{"compound": "BeP2O6", "space_group": "I4122", "method": "PBE", "volume [Å³ per atom]": 24.2, "expt.": "BeP2O6 (P21/c): volume = 11.51 Å³/atom (diffraction)"}
{"compound": "KH2PO4", "space_group": "I4cm", "method": "r2SCAN+rVV10", "volume [Å³ per atom]": 12.5, "expt.": "KH2PO4 (Fdd2): volume = 11.85 Å³/atom (diffraction)"}